Simulation summary

compound & symmetry & expt. & method & result \\
\hline
NbB₂ & R-3m & NbB2 (P6/mmm): linear thermal expansion coefficient = 8 10⁻⁶/K (300 to 1300 K), linear thermal expansion coefficient = 5.51 10⁻⁶/K (polycrystal, in the basal plane, 298 to 1023 K, high-temperature X-ray diffraction), linear thermal expansion coefficient = 9.21 10⁻⁶/K (polycrystal, along c, 298 to 1023 K, high-temperature X-ray diffraction), heat capacity = 47.78 J/(mol K) & GGA-PBEsol & frequency of the lowest Γ-point optical mode (negative values denote imaginary frequencies) 339.2 cm⁻¹; mean linear thermal expansivity at room temperature 4.472 ppm/K; linear thermal expansion coefficient perpendicular to the c axis at room temperature 4.457 ppm/K; linear thermal expansion coefficient parallel to the c axis at room temperature 4.502 ppm/K; Gruneisen gamma at room temperature 1.122; molar heat capacity at constant pressure and 300 K 53.82 J/(mol K) \\
RuNb2O6 & Pbcn & - & PET-MAD, harmonic, at constant volume, on a structure that the potential relaxed and DFT didn't & harmonic phonon heat capacity at 298 K calculated with a machine-learned potential 171.9 J/(mol K) \\
Sr₂FeAuS₄ & Pmm2 & - & PET-OMat, harmonic, at constant volume, on a structure that the potential relaxed and DFT didn't & harmonic phonon heat capacity at 298 K calculated with a machine-learned potential 186.4 J/(mol K) \\
TaMo₂ & P4/mmm & - & r²SCAN & hull distance 19 meV atom⁻¹; cohesion energy 6.57 eV per atom; D(E_F) 0.44 per eV per atom; bare linear specific-heat coefficient γ_b 3.09 mJ/(mol K²); D_calc 12.66 g/cm³; ΔE_f with SOC -0.170 eV per atom \\